DFT results

monoclinic Pb2Ge3C [Cm] was studied in r2SCAN (remark: without LO-TO splitting), where its top optical phonon equals 602 cm-1.

Within r2SCAN, monoclinic ZnCa5O6 [C2/m] (remark: without LO-TO splitting) is found to have a top optical phonon of 499 cm-1.

Within PBEsol, PdFeCo6 [Cmmm] (remark: without LO-TO splitting) is found to have a top optical phonon of 287 cm-1.

Th3P4-type zirconium(IV) nitride (under biaxial strain of +1% in the (110) plane, other dimensions fixed) was studied in PBEsol (remark: without LO-TO splitting), where its top optical phonon equals 642 cm-1.

Within PET-MAD-S 1.6 (machine-learned potential), monoclinic AlCdSiN3 [P21] (remark: without LO-TO splitting) is found to have a top optical phonon of 891 cm-1.

Within LDA, hexagonal LuRbS2 [P63/mmc] (remark: without LO-TO splitting) is found to have a top optical phonon of 294 cm-1.

Within rVV10, rhombohedral SnTe (tin(II) telluride) [R-3m] (cell parameters taken from PtTe) (remark: without LO-TO splitting) is found to have a top optical phonon of 189 cm-1.

Within r2SCAN, cubic Ag2LiSi [Fm-3m] (cell parameters taken from LiCu2Si) (remark: without LO-TO splitting) is found to have a top optical phonon of 505 cm-1.

Within r2SCAN, orthorhombic AlIn2BSb4 [Amm2] (remark: without LO-TO splitting) is found to have a top optical phonon of 466 cm-1.

rhombohedral AlYLu2O6 [R-3] (cell parameters taken from La2YAlO6) was studied in r2SCAN (remark: without LO-TO splitting), where its top optical phonon equals 608 cm-1.

Within r²SCAN+D3, xenotime erbium orthophosphate (remark: without LO-TO splitting) is found to have a top optical phonon of 1073 cm-1. Experimentally, it has a highest zone-centre phonon of 1060 cm⁻¹ (single crystal, 295 K, polarised Raman scattering).

orthorhombic TaZrCo4Si4 [Cmmm] (biaxially strained by -0.8% in the (001) plane) was studied in PET-MAD-S 1.6 (machine-learned potential) (remark: without LO-TO splitting), where its top optical phonon equals 564 cm-1.

Within PET-OMat-S (machine-learned potential), hcp Ru [P63/mmc] (remark: without LO-TO splitting) is found to have a top optical phonon of 246 cm-1.

monoclinic NbCa3O4 [P2/c] (cell parameters taken from Ca3VO4) was studied in r2SCAN (remark: without LO-TO splitting), where its top optical phonon equals 493 cm-1.

monoclinic HgCaAs [C2/m] was studied in PBEsol+D3 (remark: without LO-TO splitting), where its top optical phonon equals 221 cm-1.

Within HSE06, trigonal Ga2Au2ScCa [P-3m1] (remark: without LO-TO splitting) is found to have a top optical phonon of 225 cm-1.

Within MACE-MPA-0 (machine-learned potential), tetragonal ScCa2O3Cl [P4/nmm] (remark: without LO-TO splitting) is found to have a top optical phonon of 691 cm-1.

Within PBEsol, rhombohedral HgNa2Cs2P2 [R-3m] (remark: without LO-TO splitting) is found to have a top optical phonon of 338 cm-1.

cubic CoNi3 [Pm-3m] (cell parameters taken from Ni3Sn) was studied in PBEsol (remark: without LO-TO splitting), where its top optical phonon equals 174 cm-1.

cubic PdCs2F6 [Fm-3m] was studied in r2SCAN (remark: without LO-TO splitting), where its top optical phonon equals 587 cm-1.

Within HSE06, monoclinic InSbV2O8 [P2] (remark: without LO-TO splitting) is found to have a top optical phonon of 964 cm-1.

rhombohedral ordered Hg0.75Zn0.25S0.25Te0.75 [R3m] was studied in r2SCAN (remark: without LO-TO splitting), where its top optical phonon equals 269 cm-1.

Within PBEsol, monoclinic ordered SrCd2Al0.5In0.5Si [C2] (P = 1.5 GPa) (remark: without LO-TO splitting) is found to have a top optical phonon of 333 cm-1.

Within PBEsol, Ca6AuZn5 [Cmmm] (remark: without LO-TO splitting) is found to have a top optical phonon of 206 cm-1.

cubic GaSc3 [Pm-3m] was studied in LDA (remark: without LO-TO splitting), where its top optical phonon equals 269 cm-1.

Within HSE06, rhombohedral CrInO2 [R-3m] (biaxially strained by +1.5% in the (11-20) plane) (remark: without LO-TO splitting) is found to have a top optical phonon of 609 cm-1.

Within HSEsol+SOC, tetragonal VZrSb [I4/mmm] (remark: without LO-TO splitting) is found to have a top optical phonon of 305 cm-1.

trigonal PbCsSbBr6 [P312] was studied in PBEsol (remark: without LO-TO splitting), where its top optical phonon equals 163 cm-1.

Within PET-OMat-S (machine-learned potential), tetragonal ZnAgCuSiTe4 [I-4] (remark: without LO-TO splitting) is found to have a top optical phonon of 327 cm-1.

Within HSE06+D3(BJ), LiHgBr3 [C2/m] (-0.5% biaxial strain in the (001) plane) (remark: without LO-TO splitting) is found to have a top optical phonon of 294 cm-1.

Within r²SCAN+rVV10, monoclinic Zn2HgSe3 [Cc] (remark: without LO-TO splitting) is found to have a top optical phonon of 226 cm-1.

In2Al2NSb3 [P-4m2] was studied in GAM (remark: without LO-TO splitting), where its top optical phonon equals 325 cm-1.